tetragonal KGa₃(110) on top of rhombohedral SnSb₂Te₄(0001) by r²SCAN+rVV10 with HSE06 band edges → valence offset (film less substrate) 0.13 eV, conduction offset (film less substrate) 0.43 eV
NbSn₂ in Fddd by TM → density of states within about 0.4 eV of the Fermi level 0.529 states/eV per atom
Fe₂O₃ in Pna2₁ by HSE → computed band gap 3.23 eV; vs observed: Fe2O3 (Pna21): band gap = 2.1 eV (film, Tauc plot)
CdCl₂/HfSe₂ heterobilayer by r²SCAN+rVV10 with HSE06 band edges → electron barrier from the lower sheet into the upper 1.22 eV
orthorhombic FeP₂(010)/hexagonal MoS₂(0001) interface by r²SCAN+rVV10 → work of separation 0.374 J/m², shortest distance across 3.28 Å, interface dipole -0.0400 eV
AgMg2GaTe4 in I-42m, F on Te's site by r²SCAN+rVV10 with HSE06 band edges (remark: further charges may be stable) → zero phonon line (hole capture at charge -1) 1.18 eV, relaxation energy (hole capture at charge -1) 0.68 eV, mean phonon energy (hole capture at charge -1) 12 meV, lower bound on the Huang Rhys factor (hole capture at charge -1) 57.9, classical barrier to nonradiative capture (hole capture at charge -1) 0.09 eV, emission peak if radiative (hole capture at charge -1) 0.50 eV
Ca₃LaP₂N in Immm, mobile holes (h⁺) by r²SCAN + SOC (remark: The undoped crystal's own electrons and holes change the coefficient by 10 μV/K or more up to 10¹⁸ per cm³ at 900 K, and the second set's often at heavier doping and lower temperature too. Those values hang on the gap, and on giving electrons and holes the same relaxation time. r2SCAN usually makes a gap too narrow. HSE06 gives these bands a gap of 1.41 eV) → highest power factor over relaxation time (300 K) 15 ×10¹⁰ W/(m K² s), highest power factor over relaxation time (600 K) 39 ×10¹⁰ W/(m K² s), highest power factor over relaxation time (900 K) 58 ×10¹⁰ W/(m K² s)
Y₂Ag₂Zn in P4/mbm by r²SCAN → shear modulus 13.3 GPa, Young's modulus 37.5 GPa, Poisson ratio 0.41, density 6.66 g/cm³, hydrostatic bulk modulus 69.7 GPa, universal anisotropy index 0.40
Ba₂Cu₃O₅ in Cmmm by r²SCAN and HSE06 → static dielectric constant 12.1
Rb₂Au₃ in Immm by PBEsol + SOC → highest phonon energy 19 meV
wurtzite ZnTe in P63mc by r²SCAN → Frohlich binding (hole) 13 meV, Frohlich binding (electron) 6 meV
Ag₂InGaS₄ in I4̄ by r²SCAN shifted to the HSE06 gap → refractive index at 589 nm (across c) 2.77, refractive index at 589 nm (along c) 2.65
orthorhombic Y2TiO5 in Pnma, Zr on Y's site, site 4c at 0.14 0.25 0.56, in the growth that favours it most by r²SCAN with HSE06 band edges (remark: further charges may be stable) → formation energy with Fermi level at valence band top (charge +1) -3.66 eV, formation energy with Fermi level at valence band top (charge 0) 0.58 eV
defect chalcopyrite HgGa₂Se₄(100) surface by band alignment in G0W0 (on r²SCAN's bands) → surface ionisation energy by G0W0 7.25 eV, surface electron affinity by G0W0 at the most stable face 5.12 eV
Ba₆NO₃F₂ in C2/m, Cs atom occupying a Ba lattice site (site 2 of 2), 1 in 18 by r²SCAN+SOC → density of states within about 0.4 eV of the Fermi level 0.162 states/eV per atom
HfSiO4 in F-43m by GGA-PBEsol → lowest optical phonon at the zone centre (negative if imaginary) 49.42 cm⁻¹